Computed values

With r2SCAN+rVV10 with HSE06 band edges, we obtain for R-3 La4Ti3O12(10-14) on Cmcm Ta3N5(110) a valence band offset (La<sub>4</sub>Ti<sub>3</sub>O<sub>12</sub> relative to Ta<sub>3</sub>N<sub>5</sub>) of -2.24 eV and a conduction band offset (La<sub>4</sub>Ti<sub>3</sub>O<sub>12</sub> relative to Ta<sub>3</sub>N<sub>5</sub>) of 0.02 eV.
Experimentally, AlAs (F-43m) has a surface electron affinity of 3.5 eV (300 K). Calculations on a (11-20) slab of wurtzite aluminum arsenide (P6<sub>3</sub>mc) (10.0 Å thick) with PBEsol yield a conduction band minimum below the vacuum level of 3.98 eV.
With r2SCAN+rVV10 with HSE06 band edges, we obtain for Te<sub>i</sub> in In<sub>2</sub>TeSe<sub>4</sub> (I4/m) a number of unpaired electrons in the +4 charge state of 0.00, a number of unpaired electrons in the +3 charge state of 1, a number of unpaired electrons in the +2 charge state of 0.00, a number of unpaired electrons in the 0 charge state of 0.00 and a number of unpaired electrons in the -2 charge state of 0.00.
With r2SCAN, we obtain for Sc<sub>6</sub>Ni<sub>2</sub>Cu (Immm) a modulus of rigidity of 26.5 GPa, an elastic modulus (E) of 71.5 GPa, a Poisson ratio (ν) of 0.35, a D<sub>calc</sub> of 4.35 g/cc, a bulk modulus of 78.6 GPa and a universal anisotropy factor A<sub>U</sub> of 0.18.
Calculations on GaBP2 (R3m) (+3% biaxial strain in the (0001) plane, other dimensions held) with r2SCAN yield a mean nearest-neighbour distance of 2.104 Å, a shortest B–neighbor distance in the first coordination shell of 1.970 Å and a longest B–X distance (X = first-shell neighbor) of 2.188 Å.
With r2SCAN+SOC, we obtain for negative charge carriers (e⁻) in BaGeB<sub>2</sub>Se<sub>6</sub> (P1) a (S²σ/τ)_max at T = 300 K of 16 ×10¹⁰ W/(m K² s), a (S²σ/τ)_max at T = 600 K of 22 ×10¹⁰ W/(m K² s) and a (S²σ/τ)_max at T = 900 K of 21 ×10¹⁰ W/(m K² s).
Calculations on ScCuSi<sub>2</sub> (Cmcm) with r2SCAN yield a C<sub>11</sub> of 166 GPa, a C<sub>12</sub> of 81.2 GPa, a C<sub>13</sub> of 59.4 GPa, a C<sub>22</sub> of 234 GPa, a C<sub>23</sub> of 113 GPa and a C<sub>33</sub> of 194 GPa.
With HSE06, we obtain for LaCuTe (P-6m2) a frequency of the lowest Γ-point optical mode (negative values denote imaginary frequencies) of -62.98 cm^-1.
Calculations on Ca<sub>3</sub>ScSe<sub>4</sub> (Cmmm) with r2SCAN yield a μ_Sc of 0.10 μ_B.
With r2SCAN, we obtain for NaSmTe<sub>2</sub> (R-3m) a m<sub>h</sub>* (Fröhlich model) of 0.52 m₀ and a m<sub>e</sub>* (Fröhlich model) of 0.49 m₀.
Experiment gives MnBiO3 (monoclinic perovskite, C2) an ordered moment of 3.2 μB (for Mn, 20 K, neutron powder diffraction). With LDA, we obtain for MnBiO<sub>3</sub> (Pm-3m) a D(E) averaged from about 0.2 eV below to about 0.2 eV above E<sub>F</sub> of 0.266 states/eV per atom, a spin polarization ratio near the Fermi energy of -16.76 % and a maximum atom-resolved spin moment of 3.563 μ_B.
Calculations on palladium silicide (Fm-3m) with HISS yield a frequency of the lowest Γ-point optical mode (negative values denote imaginary frequencies) of 182.6 cm^-1.
Calculations on Sr<sub>3</sub>SnSe<sub>4</sub> (Pmm2) (at T = 300 K) with r2SCAN+rVV10 yield an intragranular κ<sub>lat</sub> along the a axis (grain size 100 nm) of 3.3 W/m·K, a b-axis κ<sub>ph</sub> within one 100 nm crystallite of 1.7 W/m·K and a lattice contribution to the thermal conductivity along c within one grain of size 100 nm of 2.9 W/m·K.
Calculations on YbPtAs (P6<sub>3</sub>/mmc) with r2SCAN yield a magnetic moment per atom of 0.00 μB/atom.
With HSE06, we obtain for C<sub>16</sub>H<sub>13</sub>NO<sub>2</sub> (P-1) a calculated minimum vertical gap between the valence and conduction bands of 4.51 eV and a calculated fundamental gap including spin–orbit effects of 4.38 eV.
With r2SCAN, we obtain for Zr4PdZn3 (P4/mmm) a magnetic moment per atom of 0.10 μB/atom.
With r2SCAN, we obtain for TiVS<sub>3</sub> (R-3) a Ti 3d electron count per atom (filled states) of 2.6, a centre of gravity of the occupied Ti 3d states with respect to the top of the valence band of -3.43 eV, a V 3d electron count per atom (filled states) of 3.8, a centre of gravity of the occupied V 3d states with respect to the top of the valence band of -1.81 eV, a S 3p electron count per atom (filled states) of 4.7 and a centre of gravity of the occupied S 3p states with respect to the top of the valence band of -3.74 eV.
Calculations on Na2ZnTiTe4 (I-4) with MS2 (remark: doubtful: it includes the strain energy of another functional's geometry) yield an E<sub>f</sub> of -0.63 eV atom⁻¹.
With HSE06, we obtain for SrLaAgTeSe<sub>2</sub> (Cmcm) a high-frequency dielectric constant of 6.30, a RI of 2.51, a refractive index anisotropy (Δn) of 0.157, an electronic zero-frequency reflectivity R(0) of 0.185 and a high-frequency polarizability α<sub>∞</sub> of 27.3 Å³ per formula unit.
Calculations on SrTiIrO6 (P312) (at 300 K) with r2SCAN yield a median heat-carrier MFP of 18 nm, a thermal-conductivity-weighted median phonon group velocity of 2.4 km/s and a κ-weighted median phonon relaxation time of 7.3 ps.
With r2SCAN, we obtain for Ni3Rh3Ir2 (C2/m) an E<sub>f</sub> of 0.03 eV atom⁻¹.
Calculations on ordered Ti<sub>0.75</sub>Hf<sub>0.25</sub>Zn (P4/mmm) with PBEsol yield an elastic tensor component C<sub>44</sub> of 101.0 GPa and a Poisson's ratio (Hill) of 0.320.
With WC, we obtain for PbBi<sub>2</sub>HfO<sub>6</sub> (R3) (remark: doubtful: it includes the strain energy of another functional's geometry) an E<sub>f</sub> of -1.85 eV atom⁻¹.
In experiments on LaZnAsO (tetragonal ZrCuSiAs-type, P4/nmm), the band gap is 1.5 eV (quoted from earlier work). Calculations on LaZnAsO (R-3m) with BLYP yield a calculated min. direct gap of 0.777 eV.
With r2SCAN, we obtain for Ca<sub>2</sub>MgUS<sub>6</sub> (P2<sub>1</sub>/c) an energy above the convex hull of 81 meV/atom, a cohesion energy of 4.71 eV atom⁻¹, a D<sub>calc</sub> of 3.94 g/cc and a formation enthalpy with spin-orbit coupling of -1.826 eV atom⁻¹.
With r2SCAN+rVV10, we obtain for RbNaTcBr<sub>6</sub> (P-31c) a d<sub>NN</sub>(Tc–Br) of 2.52 Å, a d<sub>NN</sub>(Na–Br) of 2.91 Å and a d<sub>NN</sub>(Rb–Br) of 3.35 Å.
With r2SCAN+U+rVV10, we obtain for V<sub>2</sub>AtBr<sub>5</sub> (C2) a largest magnetic moment from the spin density integrated over an atomic sphere of 1.82 μ_B.
With WC, we obtain for spinel nickel germanate (under 2.5 GPa) a mean atomic volume of 9.8 Å³ per atom.
Calculations on TiNbMnCo (P4mm) with r2SCAN yield a d<sub>NN</sub>(Nb–Mn) of 2.60 Å, a d<sub>NN</sub>(Ti–Mn) of 2.60 Å and a d<sub>NN</sub>(Ti–Co) of 2.61 Å.
With r2SCAN, we obtain for Ba4CaMg3 (Pmmm) an E<sub>f</sub> of -0.01 eV atom⁻¹.
With PET-OMat-S (machine-learned potential), we obtain for Na3Sr3AsSb2 (P-62m) (at 3 GPa) (remark: without LO-TO splitting) a top zone-centre optical mode of 218 cm^-1.
Calculations on Ca<sub>2</sub>Pt<sub>3</sub>Rh (R-3m) with mBEEF yield an E<sub>f</sub> of -0.93 eV atom⁻¹.